Calculated properties

formula & symmetry & case & theory & remark & result & measured \\
\hline
monoclinic Cs$_{4}$AuCuAs$_{2}$ & C2/m, monoclinic & +0.75% uniaxial deformation along [100] & DFT (PBEsol) & without LO-TO splitting & highest zone-center phonon frequency 266 cm-1 & - \\
karrooite (MgTi$_{2}$O$_{5}$) & Cmcm, orthorhombic & - & PBE+D3 & - & formation energy -3.02 eV/atom & formation enthalpy -2509 kJ/mol, or -3.251 eV/atom (298 K, NIST-JANAF thermochemical tables) \\
YAuS2 & R-3m & Y on Au's site & r2SCAN+rVV10 with HSE06 band edges & further charges may be stable & zero phonon line (electron capture at charge +2) 1.40 eV; relaxation energy (electron capture at charge +2) 0.68 eV; mean phonon energy (electron capture at charge +2) 8 meV; lower bound on the Huang Rhys factor (electron capture at charge +2) 89.2; classical barrier to nonradiative capture (electron capture at charge +2) 0.19 eV; emission peak if radiative (electron capture at charge +2) 0.72 eV & - \\
orthorhombic Sc$_{3}$MgC$_{4}$ & Immm, orthorhombic & (101)-oriented surface & r2SCAN meta-GGA & - & work function 3.09 eV & - \\
monoclinic La$_{4}$Ti$_{5}$Si$_{4}$O$_{22}$ & C2/m, monoclinic & - & r2SCAN meta-GGA & the magnetic order is undecided & net magnetic moment 0.00 μB/atom & - \\
monoclinic La$_{2}$IrGe$_{2}$ & C2/m, monoclinic & - & r2SCAN meta-GGA & - & states at Fermi level with spin-orbit coupling 0.62 per eV per atom & - \\
Ni5Cu & P-6m2 & - & HSE06 hybrid DFT & doubtful: it includes the strain energy of another functional's geometry & formation energy -0.02 eV/atom & - \\
Ti4CuGa3 & P4/mmm & - & r2SCAN meta-GGA & - & bulk modulus 129 GPa & - \\
diamond(001)–Lu$_{3}$Si$_{5}$ interface & - & - & r2SCAN with HSE06 band edges & this method failed its lab check & electron barrier 4.24 eV; hole barrier 1.06 eV & - \\
monoclinic Rb$_{6}$Cu$_{2}$O$_{5}$ & Cm, monoclinic & - & r2SCAN meta-GGA & - & formation energy -1.12 eV/atom & - \\
Nb3Fe8Al & P3m1 & - & r2SCAN meta-GGA & - & density 7.73 g/cm³; energy above competing phases 7 meV/atom; cohesive energy 5.12 eV/atom; states at Fermi level 0.56 per eV per atom & - \\
Ag2CdSiSeS3 & Pc & - & HSE06 with spin-orbit coupling & - & excess of the least direct gap over the band gap by HSE06 with spin-orbit coupling 0.08 eV; narrowing of HSE06's band gap by spin-orbit coupling 0.01 eV & - \\
6-MnP$_{4}$ & - & - & r2SCAN with spin–orbit coupling & The undoped crystal's own electrons and holes change the coefficient by 10 μV/K or more up to 10¹⁸ per cm³ at 600 K and up to 10¹⁹ at 900 K, and the second set's often at heavier doping and lower temperature too. Those values hang on the gap, and on giving electrons and holes the same relaxation time. r2SCAN usually makes a gap too narrow & undoped conductivity over relaxation time (best conducting, 600 K) 0.014 ×10¹⁸ per Ω m s; undoped conductivity over relaxation time (best conducting, 900 K) 0.21 ×10¹⁸ per Ω m s; undoped conductivity over relaxation time (second, 600 K) 0.010 ×10¹⁸ per Ω m s; undoped conductivity over relaxation time (second, 900 K) 0.16 ×10¹⁸ per Ω m s & - \\
BeF$_{2}$(10$\bar{1}$0) [P3$_{1}$21]/BaSi$_{2}$O$_{5}$(100) [Pnma] junction & - & - & r2SCAN+rVV10 & - & shortest distance across 1.49 Å & - \\
orthorhombic YCu$_{4}$Si$_{2}$ & Cmmm, orthorhombic & - & r2SCAN meta-GGA & - & net magnetic moment 0.00 μB/atom & - \\
Co2Pd & I4/mmm & - & r2SCAN meta-GGA & - & net magnetic moment 1.43 μB/atom & - \\
orthorhombic SrLu$_{2}$Se$_{4}$ & Pnma, orthorhombic & - & HSE06 hybrid DFT & - & theoretical least direct gap 2.17 eV; theoretical band gap with spin-orbit coupling 2.07 eV & - \\
hexagonal SrPd$_{6}$Ga$_{4}$ & P$\bar{6}$m2, hexagonal & - & r2SCAN meta-GGA & metallic, and in good metals electrons carry most of the heat & bulk over shear modulus 2.77; longitudinal sound speed 4.59 km/s; transverse sound speed 2.26 km/s; mean sound speed 2.54 km/s; Debye temperature 296 K; minimum lattice thermal conductivity 0.78 W/(m K) & - \\
rhombohedral CuGeAsS & R3m, rhombohedral & Cu vacancy (V$_\text{Cu}$), in the growth regime where the defect forms most readily & r2SCAN with HSE06 band edges & - & formation energy with Fermi level in mid gap 0.57 eV & - \\
monoclinic Hg(SCN)$_{2}$ & C2/m, monoclinic & - & optB86b-vdW & - & exfoliation energy 16.5 meV/Å² & - \\
tetragonal BaIrAgIn$_{2}$ & P4/mmm, tetragonal & - & r2SCAN meta-GGA & - & unscreened plasma energy of free electrons 2.80 eV; least unscreened plasma energy over polarisations 2.31 eV; lowest plasmon 10.70 eV; sunlight absorbed by an opaque piece 59 %; daylight through a 10 nm film 30 %; width of hyperbolic range 0.00 eV & - \\
tetragonal Pt$_{2}$CuAl & P4/mmm, tetragonal & (001)-oriented surface, outermost layer half a plane of Pt, subsurface CuAl & r2SCAN meta-GGA & - & work function 5.06 eV & - \\
tetragonal CoMn$_{2}$FeN$_{4}$ & I$\bar{4}$, tetragonal & - & r2SCAN meta-GGA & - & log moment slope with log volume 1.27; hydrostatic bulk modulus 168 GPa & - \\
orthorhombic Ca$_{7}$GeN$_{6}$ & Pbcn, orthorhombic & - & r2SCAN meta-GGA & - & bulk modulus 84 GPa & - \\
LaTa3O9 & Pnma & holes & r2SCAN with spin–orbit coupling & - & Seebeck coefficient at 300 K (doping 1e+18 per cm³) 604 μV/K; Seebeck coefficient at 300 K (doping 1e+19 per cm³) 407 μV/K; Seebeck coefficient at 300 K (doping 1e+20 per cm³) 222 μV/K; Seebeck coefficient at 300 K (doping 1e+21 per cm³) 91 μV/K & - \\
tetragonal K$_{4}$TeO$_{5}$ & I4, tetragonal & (110)-oriented surface & r2SCAN meta-GGA & - & surface energy 0.36 J/m2 & - \\
triclinic SrWON$_{2}$ & P1, triclinic & - & r2SCAN with spin–orbit coupling & The undoped crystal's own electrons and holes change the coefficient by 10 μV/K or more up to 10¹⁹ per cm³ at 900 K, and the second set's often at heavier doping and lower temperature too. Those values hang on the gap, and on giving electrons and holes the same relaxation time. r2SCAN usually makes a gap too narrow. HSE06 gives these bands a gap of 1.41 eV & undoped Seebeck coefficient (best conducting, 600 K) -304 μV/K; undoped Seebeck coefficient (best conducting, 900 K) -247 μV/K; undoped Seebeck coefficient (second, 600 K) -543 μV/K; undoped Seebeck coefficient (second, 900 K) -341 μV/K; undoped Seebeck coefficient (third, 600 K) 836 μV/K; undoped Seebeck coefficient (third, 900 K) 598 μV/K & - \\
monoclinic KV$_{3}$O$_{8}$ & P2$_{1}$/m, monoclinic & - & r2SCAN meta-GGA & - & strongest infrared line 497 cm-1; strongest infrared line's intensity 2361 km/mol; total infrared intensity 12574 km/mol; highest polar longitudinal frequency 1074 cm-1 & - \\
orthorhombic Rh$_{2}$Cu$_{7}$ & Fmmm, orthorhombic & - & SevenNet-l3i5 (machine-learned potential) & - & volume 12.6 Å³/atom & - \\
rhombohedral Ba$_{3}$In(BO$_{3}$)$_{3}$ & R$\bar{3}$, rhombohedral & - & r2SCAN meta-GGA & - & percent change of axes for 1 percent of volume (a) 0.41; percent change of axes for 1 percent of volume (c) 0.17 & - \\
triclinic CaNbO$_{3}$ & P$\bar{1}$, triclinic & - & r2SCAN meta-GGA & - & electrons per atom (filled shells, Nb 4d) 2.9; band centre from the valence band top (filled shells, Nb 4d) -4.66 eV; electrons per atom (filled shells, O 2p) 5.0; band centre from the valence band top (filled shells, O 2p) -4.90 eV & - \\
hexagonal Mn$_{6}$Ge$_{2}$P & P$\bar{6}$2m, hexagonal & FM ordering & HSE06 hybrid DFT & - & theoretical band gap 0.00 eV & - \\